Calculated properties

We ran r2SCAN on TiWB3 (Cmcm) and found that its bulk elastic modulus is 305 GPa. We ran r2SCAN on CdPd₃ (Pm-3m, no. 221) and found that its bulk elastic modulus is 154 GPa. When Al₈Fe₄Ca (I4/mmm, no. 139) is calculated with r2SCAN, the bulk elastic modulus is 102 GPa. When PbSb2O6-type CaSb2O6 (P-31m) is calculated with r2SCAN, the bulk elastic modulus is 110 GPa. We ran r2SCAN on TmAl3C3 (P63/mmc) and found that its bulk elastic modulus is 172 GPa. We ran PBEsol on Sc2InGaN4 (Cmmm) and found that its bulk elastic modulus is 196 GPa. When RuFe₃O₆ (R3, no. 146) is calculated with r2SCAN+U, the bulk elastic modulus is 220 GPa. When In₂Zn₃Pd₄ (C2/m, no. 12) is calculated with r2SCAN, the bulk elastic modulus is 134 GPa. When SnSc₂Sb (Cmcm, no. 63) is calculated with PBEsol, the bulk elastic modulus is 73 GPa. We ran r2SCAN on Pd₆VTe (P4/mmm, no. 123) and found that its bulk elastic modulus is 158 GPa. We ran r2SCAN on Al₅Pd₃Ba (Cmcm, no. 63) and found that its bulk elastic modulus is 92 GPa. In the lab, Se (hexagonal, P3121) shows a bulk modulus of 9.1 GPa (298 K). We ran r2SCAN+rVV10 on elemental selenium (Se) (C2/m, no. 12) and found that its bulk elastic modulus is 28 GPa. Measurements on GdFeO3 (Pnma) find a bulk modulus of 182.9 GPa (orthorhombic perovskite, single crystal, high-pressure single-crystal X-ray diffraction). When gadolinium ferrite perovskite is calculated with r2SCAN+D4, the bulk elastic modulus is 193 GPa. When Ag15HgMoO4(AsO4)(SO4)2Te4 (P1) is calculated with r2SCAN, the bulk elastic modulus is 40 GPa. We ran r2SCAN on Ga₂Ir₂MgCa (P-3m1, no. 164) and found that its bulk elastic modulus is 90 GPa. When ZnLa₅Si₂ (I4/mcm, no. 140) is calculated with r2SCAN, the bulk elastic modulus is 44 GPa. We ran r2SCAN on Ti₂ScB₂N₂ (P6₃/mmc, no. 194) and found that its bulk elastic modulus is 255 GPa. We ran PBEsol on GaFeMnMo (F-43m, no. 216) and found that its bulk elastic modulus is 258 GPa. When vacancy-ordered double perovskite cesium hexabromozirconate is calculated with PBEsol, the bulk elastic modulus is 11 GPa. We ran r2SCAN on RuZr₂SrSb (P4/nmm, no. 129) and found that its bulk elastic modulus is 72 GPa. We ran r2SCAN on Mn6AlGe (Pm-3) and found that its bulk elastic modulus is 74 GPa. When Y3PdPt2In3 (P-62m) is calculated with r2SCAN, the bulk elastic modulus is 105 GPa. When Na₂BSO₄F₃ (P-1, no. 2) is calculated with r2SCAN, the bulk elastic modulus is 30 GPa. We ran r2SCAN+rVV10 on TeSe₂ (P2₁, no. 4) and found that its bulk elastic modulus is 17 GPa.